[r2SCAN and r2SCAN+rVV10] alpha-HIO3 (remark: signs depend on the cell's orientation): r52 (electronic contribution) = -1.72 pm/V, r63 (electronic contribution) = -1.63 pm/V, r41 (electronic contribution) = -1.45 pm/V
[PET-MAD-S 1.6 (machine-learned potential)] orthorhombic ordered Mg0.75Zn0.25O (Cmmm), (001) in-plane biaxial strain of +1.2%: V/N = 9.6 Å³/atom
[hybrid DFT (HSE06)] MgZn2O3 (Imm2), Ho on Zn's site (remark: 4f levels left out): transition level ε(+1/0) measured from the VBM = 3.14 eV, transition level ε(+1/0) measured down from the CBM = 0.06 eV
[DFT (r2SCAN)] hexagonal V2Ti3Si3 (P6_3/mcm): energy width ΔE of the hyperbolic window = 0.00 eV, average imaginary part of the interband relative permittivity (800–2500 nm) = 36
[DFT (r2SCAN)] trigonal Hf2CN4 (P-3m1): high-frequency relative permittivity = 5.95, ε_ion = 11.4, refractive index = 2.44, birefringence δ = 0.335, sub-bandgap reflectance = 0.175, optical polarizability = 12.8 Å³ per formula unit
[r2SCAN + spin-orbit coupling] Ca3SeS2 (P-3m1), holes: highest power factor normalised by the relaxation time at room temperature with a Seebeck coefficient of magnitude no less than 100 microvolts per K = 4.5 ×10¹⁰ W/(m K² s)
[r2SCANh] nine-layer rhombohedral RuBaO3 (remark: in its own antiferromagnetic order): net spin moment = 0.00 μ_B/atom; vs lab value: RuBaO3 (3C cubic perovskite, Pm-3m): saturation moment per atom = 0.16 μB
[DFT (r2SCAN)] tetragonal CoMn5 (P4/mmm): bare plasma frequency ω_pl = 4.08 eV, square root of the mean-square Fermi velocity = 3.97 ×10⁵ m/s, interconnect figure of merit ρλ = 13.1 ×10⁻¹⁶ Ω m², lowest plasma frequency ω_p = 2.90 eV, maximum Drude plasma frequency = 4.55 eV, resistivity–mean free path product along the best axis = 11.2 ×10⁻¹⁶ Ω m²
[the relaxation of a second structure type (r2SCAN)] cubic RaF2 (Fm-3m): DFT bandgap difference (rutile-type minus original structure) = -0.73 eV, relative change in volume on going to the rutile phase = 20.2 %
[r2SCAN and r2SCAN+rVV10] orthorhombic MoZnTeO6 (P2_12_12): maximum Pockels coefficient r_max = 4.45 pm/V, maximum n³r = 40.6 pm/V, largest electro-optic n³r normalised to the permittivity along the field = 3.18 pm/V
[DFT (r2SCAN)] tetragonal IrTbSi3 (I4mm): DOS at E_F with SOC = 0.24 per eV per atom
[HISS] (100)-oriented α-V2O5 surface (Pmmn), film thickness 7.1 Å: calculated E_g (direct) = 4.289 eV; vs lab value: bulk V2O5 (Pmmn): smallest direct gap = 2.3 eV (powder, diffuse reflectance)